When CsHoS₂ [R3̄m] is calculated with r²SCAN+rVV10, the rms displacement of Cs along c at 298 K is 0.112 Å, the Cs RMS displacement ⊥ c at 298 K is 0.128 Å, the rms displacement of Ho along c at 298 K is 0.090 Å, the Ho RMS displacement ⊥ c at 298 K is 0.082 Å, the rms displacement of S along c at 298 K is 0.091 Å and the S RMS displacement ⊥ c at 298 K is 0.091 Å. When C on N's site next to Mg on Al's site in wurtzite AlN [P63mc] is calculated with r2SCAN (remark: C_N–Mg_Al(+4) can rearrange into a lower defect; C_N–Mg_Al(+4) may not be converged), the (+4/0) thermodynamic transition level above the valence band edge is 0.14 eV. When substitutional In on the Al or Ga site at the Al₀.₅Ga₀.₅As/GaAs(001) heterointerface (1.56×10¹⁴ atoms/cm²) is calculated with r2SCAN, the relative energy (Al site in bulk-like Al₀.₅Ga₀.₅As vs. main interface site) is 0.03 eV and the relative energy (Ga site in bulk-like Al₀.₅Ga₀.₅As vs. main interface site) is -0.02 eV. We ran r2SCAN on AsAuPd₂ [Cmcm] and found that its (ρλ)_max (worst transport axis) is 24.0 ×10⁻¹⁶ Ω m². When non-crystalline silicon aluminum oxynitride (Si₀.₉Al₀.₁O₀.₁₃₄N₁.₂₁) is calculated with r²SCAN+rVV10 (remark: a learned potential made the glass), the mean Born charge of Al is 2.86 e, the mean Born charge of N is -2.43 e, the mean Born charge of O is -2.09 e and the mean Born charge of Si is 3.26 e. When beta-cristobalite O₂Si [I4̄2d] is calculated with r2SCAN, the mean atomic volume is 15.0 Å3/atom. Experimentally, O2Si (P3221) has a volume of 12.56 Å³/atom (diffraction). We ran r²SCAN+U+rVV10 on CsNiRhBr6 [P312] and found that its effective density of states in the valence band at 300 K is 1.6e+21 cm⁻³, its energy separation to the next valence band of the same spin is 0.00 eV and its depth of the opposite-spin valence-band top below the VBM is 0.00 eV. We ran r²SCAN+rVV10 with HSE06 band edges on cubic AgBr(100) on top of tetragonal Ba₂ZrO₄(001), coincidence cell 2 and found that its valence band offset E_v(AgBr) − E_v(Ba₂ZrO₄) is 0.827 eV and its conduction band offset E_c(AgBr) − E_c(Ba₂ZrO₄) is -1.84 eV. When cubic V₃Ge(110) on top of tetragonal AlInP₂(100) [zincblende (110)] is calculated with r²SCAN+rVV10 with HSE06 band edges (remark: this method failed a lab check: a barrier's change between two metals on one substrate), the n-type Schottky barrier height is 0.888 eV and the p-type Schottky barrier height is 1.30 eV. We ran r2SCAN on FeMgPt₆ [P4/mmm] and found that its absorptive part of the interband relative permittivity at 3 eV is 16 and its absorptive part of the interband relative permittivity at 5 eV is 5.1. When As₂CuO₇Sc [C2] is calculated with r2SCAN, the stiffness coefficient c11 is 162 GPa, the stiffness coefficient c12 is 70.4 GPa, the stiffness coefficient c13 is 87.1 GPa, the stiffness coefficient c22 is 161 GPa, the stiffness coefficient c23 is 111 GPa and the stiffness coefficient c33 is 194 GPa. We ran r2SCAN on AlNi₆Zr [P4/mmm] and found that its bare intraband plasma frequency ħω_p is 2.95 eV, its lowest unscreened intraband plasma energy over electric-field directions is 2.73 eV, its first (lowest) plasmon energy is 16.09 eV, its −Re(ε)/Im(ε) at a wavelength of 633 nm is 0.21, its solar absorptance at zero transmittance is 39 % and its daylight transmittance of a 10 nm film is 16 %.